First-principles data

Formula	Symmetry	Case	Functional	Computed smallest direct gap [eV]	experiment
GaS	R-3m	+2.25% shear strain between [11-20] and [0001]	PBEsol+D3(BJ)	1.484	GaS (3-layer polytype, R-3m): band gap = 2.55 eV (film, room-temperature photoluminescence)
Hf2S3Se	Pm	sheet, 1 layer	evGW0@r2SCAN	2.749	-
orthorhombic AgC2N3	Pnma	biaxial ε_∥ = -2.4%, (100) plane	HSE12s	5.192	-
trigonal ordered Cd0.5Zn0.5S0.875Se0.125	P3m1	-	DFT (LDA)	0.515	-